AgScTe2O8 [Cmmm]
functional: r²SCAN
remark: may be too low, without LO-TO splitting
highest phonon frequency: 780 cm-1

AlGaInP₃ [Cc, monoclinic]
functional: GW (G0W0@PBEsol)
calculated band gap: 2.04 eV

Ta2V3Pt [P63/mmc]
functional: r²SCAN
interband ε2 (0.5 eV): 84
interband ε2 (0.75 eV): 56
interband ε2 (1 eV): 48
interband ε2 (1.25 eV): 40
interband ε2 (1.5 eV): 34
interband ε2 (2 eV): 30

CdMg₄S₄Te [I4/m, tetragonal]
functional: SG4
energy of formation: -1.07 eV per atom

CaIrGe2 [Cmcm]
functional: r²SCAN
states at the Fermi level: 0.42 per eV per atom

Ag₇O₄₀V₁₆ [Cm, monoclinic]
functional: r²SCAN+U
volume: 12.2 Å³ per atom

Mg3(BO3)F3 [P63/m], Cl on O's site, in the growth that favours it most
functional: r²SCAN with HSE06 band edges
formation energy with Fermi level in mid gap: 2.52 eV

amorphous In₂O₃–Ga₂O₃–SnO₂–ZnO (29.9 mol% In₂O₃, 19.4 mol% Ga₂O₃, 34.3 mol% SnO₂, 16.4 mol% ZnO)
functional: r²SCAN+rVV10
remark: a learned potential made the glass
density: 6.364 g/cm³
Young's modulus: 109.125 GPa
mean coordination of the cations: 5.327
mean bond length: 2.064 Å
formation energy: -1.816 eV/atom

Cs2NaTbCl6 [Fm-3m]
functional: r²SCANh
calculated band gap: 3.99 eV
lab value: Cs2NaTbCl6 (Fm-3m): optical gap = 5.08 eV (nanostructure, UV-vis absorption)

Ba₃Ga₉Ni₂ [Immm, orthorhombic]
functional: r²SCAN
electrons per atom (filled shells, Ba 5p): 5.9
band centre from the Fermi level (filled shells, Ba 5p): -13.78 eV
electrons per atom (filled shells, Ni 3d): 8.9
band centre from the Fermi level (filled shells, Ni 3d): -1.80 eV
electrons per atom (filled shells, Ga 4s): 1.2
band centre from the Fermi level (filled shells, Ga 4s): -6.28 eV

Au₅PdZn₄ [Cmmm, orthorhombic], in the PdAu₅Cu₄ lattice
functional: r²SCAN
mean distance to the nearest neighbour: 2.669 Å
mean distance from the Zn site to its 12 nearest neighbours: 2.726 Å

Ga₂MgYZn₂ [P3̄m1, trigonal]
functional: r²SCAN
colour CIELAB (L*): 80
colour CIELAB (a*): -2
colour CIELAB (b*): -4
colour CIELAB (C*): 4

Ge₃Lu₃Ni₂ [Cmcm, orthorhombic]
functional: r²SCAN
interband ε2 (3 eV): 12
interband ε2 (5 eV): 9.2

Be3Mn4Si3O12Se [P-43n]
functional: r²SCAN+U and HSE06
remark: signs depend on the cell's orientation
piezoelectric strain coefficient (d14): 3.5 pC/N

cubic Mg₂Sn, gap: G0W0, wavelength: 365, period: 100, width: 30, height: 150
functional: r²SCAN with the gap of G0W0@r²SCAN, with independent particles
film's refractive index n at 365 nm: 2.63
film's extinction coefficient k at 365 nm: 4.54

BiK₂LaTe₄ [P2/m, monoclinic], temp. 300 K
functional: r²SCAN+rVV10
frequency below which heat is carried (50%): 34 cm-1
frequency below which heat is carried (90%): 93 cm-1

CdHg₄SeTe₄ [Imm2, orthorhombic]
functional: SevenNet-l3i5 (machine-learned potential)
lowest optical phonon at the zone centre (negative if imaginary): 18.94 cm⁻¹

MgNi₂Si₂ [I4/mmm, tetragonal]
functional: r²SCAN
volume: 13.8 Å³ per atom

(011)-oriented CuO₄Sr surface [P1̄, triclinic]
functional: r²SCAN+U
surface ionization energy: 5.42 eV

CrLi₂O₈P₂ [Cc, monoclinic]
functional: r²SCAN+U
other spins edge below the valence band top: 0.61 eV
other spins edge above the conduction band bottom: 2.10 eV

TaRu3 [Pm-3m]
functional: r²SCAN
plasma energy: 8.0 eV
root mean square Fermi speed: 0.61 ×10⁶ m/s
coupling weighted logarithmic mean phonon energy: 16 meV
coupling weighted root mean square phonon energy: 18 meV
lambda times mean square phonon energy: 250 meV²
phonon energy below which half of lambda lies: 17 meV

Ca₃Ga₂Pd [Pnma, orthorhombic]
functional: r²SCAN
energy of formation: -0.57 eV per atom

BeCN₂ [I4̄2d, tetragonal]
functional: r²SCAN
mean linear thermal expansion at 300 K: 5.9 ppm/K
mean linear thermal expansion from 300 to 1000 K: 8.2 ppm/K
fully quasi harmonic thermal expansion at 300 K: 6.0 ppm/K
mean Gruneisen parameter at 300 K: 0.64
thermal pressure at 300 K: 1.5 MPa/K
zero point swelling: 1.26 % of volume

AsKO₅Sn [Pna2₁, orthorhombic]
functional: r²SCAN
distance to the next valence band: 0.00 eV

(130)-oriented FFeO surface [P4₂/m, tetragonal]
functional: r²SCAN+U
surface energy: 0.56 J/m²

FrK₂O₂Pt [Pnnm, orthorhombic]
functional: r²SCAN
field gradient Vzz (O): -8.70 ×10²¹ V/m²
field gradient's asymmetry (O): 0.08
quadrupole coupling size (O): 5.38 MHz
highest NQR line (O): 1.61 MHz

MgSe₃Zn₂ [Cc, monoclinic], zinc-on-selenium antisite defect, Wyckoff position 4a (0.37, 0.24, 0.63)
functional: r²SCAN with HSE06 band edges
remark: further charges may be stable
zero phonon line (hole capture at charge +1): 1.47 eV
relaxation energy (hole capture at charge +1): 0.65 eV
mean phonon energy (hole capture at charge +1): 18 meV
lower bound on the Huang Rhys factor (hole capture at charge +1): 36.0
classical barrier to nonradiative capture (hole capture at charge +1): 0.26 eV
emission peak if radiative (hole capture at charge +1): 0.82 eV

Ca₃IrO₆ [P2₁/c, monoclinic]
functional: r²SCAN
bulk over shear modulus: 2.09
longitudinal sound speed: 6.32 km/s
transverse sound speed: 3.42 km/s
mean sound speed: 3.81 km/s
Debye temperature: 486 K
minimum lattice thermal conductivity: 1.3 W/(m K)

YHS [P-6m2], temperature: 300
functional: HSE06
lattice thermal conductivity in its best direction at 300 K by the Boltzmann equation in HSE06: 31.20 W/(m K)
mean lattice thermal conductivity with one isotope of each element at 300 K by the Boltzmann equation in HSE06: 29.03 W/(m K)
share of the heat-carrying phonons' scattering that is by four-phonon collisions at 300 K by the Boltzmann equation in HSE06: 7.0 %
free path beyond which half of the heat is carried at 300 K by the Boltzmann equation in HSE06: 62.3 nm
lattice thermal conductivity along a at 300 K by the Boltzmann equation in HSE06: 31.20 W/(m K)
lattice thermal conductivity along b at 300 K by the Boltzmann equation in HSE06: 31.20 W/(m K)

C₇H₄CdN₄O₃ [P2₁/c, monoclinic]
functional: r²SCAN+rVV10
elastic constant (C44): 13.3 GPa
elastic constant (C55): 17.3 GPa
elastic constant (C66): 6.3 GPa
elastic constant (C15): 11.1 GPa
elastic constant (C25): 4.8 GPa
elastic constant (C35): 15.1 GPa

Ag₂Ba₂Zn [C2/m, monoclinic]
functional: r²SCAN
states at the Fermi level: 0.62 per eV per atom

LaSe₂ [P2₁/c, monoclinic]
functional: r²SCAN+rVV10
rms displacement along one axis at 298 K (La): 0.087 Å
rms displacement along one axis at 298 K (Se): 0.094 Å